Benchmark for C14 MgZn2

Melting point. Calculations give 915 K with PET-MAD corrected by r²SCAN, by thermodynamic integration. Experiment gives 868 K, 863 K and 588 °C, or 861 K.

C11. Calculations give 136 GPa with r2SCAN. In the lab it is 107.2 GPa and 107.3 GPa (single crystal, single-crystal measurement).

Young's modulus. Calculations give 95 GPa with PBEsol, 112 GPa with r²SCAN+rVV10 and 107 GPa with r2SCAN. Experiment gives 68.65 GPa (hexagonal Laves, polycrystal).

Heat capacity at 300 K. Calculations give 74.1 J/(K mol MgZn2) with r2SCAN. Experiment gives 75 J/(mol K) (heat capacity, 290 to 373 K, mean over 17-100 C) and 74.6 J/(mol K) (heat capacity, 298 K).

Formation energy. Calculations give -0.15 eV/atom with PET-OMAD-S (machine-learned potential), -0.164 eV/atom with LDA, -0.131 eV/atom with optB86b-vdW, -0.165 eV/atom with r2SCAN, -0.13 eV/atom with MACE-MPA-0 (machine-learned potential), -0.158 eV/atom with r²SCAN+rVV10, -0.141 eV/atom with PBE, -0.139 eV/atom with PET-OMat-S (machine-learned potential), -0.138 eV/atom with PBEsol and -0.13 eV/atom with SevenNet-0 (machine-learned potential). Experiment gives -32.7 kJ/mol, or -0.113 eV/atom (formation enthalpy, 298 K, tin solution calorimetry) and -41.4 kJ/mol, or -0.143 eV/atom (formation enthalpy, 298 K, acid solution calorimetry).

C12. Calculations give 57.2 GPa with r2SCAN. In the lab it is 45.5 GPa (single crystal, single-crystal measurement) and 45.45 GPa.

C13. Calculations give 35 GPa with r2SCAN. In the lab it is 27.4 GPa (single crystal, single-crystal measurement) and 27.43 GPa.

Volume. Calculations give 15.85 Å³/atom with PET-OMAD-S (machine-learned potential), 15.86 Å³/atom with PBEsol, 16.68 Å³/atom with PET-OMat-S (machine-learned potential), 16.72 Å³/atom with PBE, 16.55 Å³/atom with MACE-MPA-0 (machine-learned potential), 15.17 Å³/atom with LDA, 16.3 Å³/atom with optB86b-vdW, 15.83 Å³/atom with r²SCAN+rVV10, 16.01 Å³/atom with r2SCAN and 16.8 Å³/atom with SevenNet-0 (machine-learned potential). In the lab it is 16.23 Å³/atom (diffraction).

Bulk modulus. Calculations give 74 GPa with PBEsol, 78 GPa with r²SCAN+rVV10 and 75.6 GPa with r2SCAN. Experiment gives 60.2 GPa (single crystal, Hill average of measured single-crystal elastic constants) and 59.4 GPa (C14).

Band gap. Calculations give 0.00 eV with revTPSS, 0.00 eV with TPSS, 0.00 eV with RPBE, 0.00 eV with optB86b-vdW, 0.00 eV with PBEsol, 0.00 eV with LDA, 0.00 eV with r2SCAN, 0.00 eV with r²SCAN+rVV10 and 0.00 eV with PBE. In the lab it is 0 eV (metallic, no gap).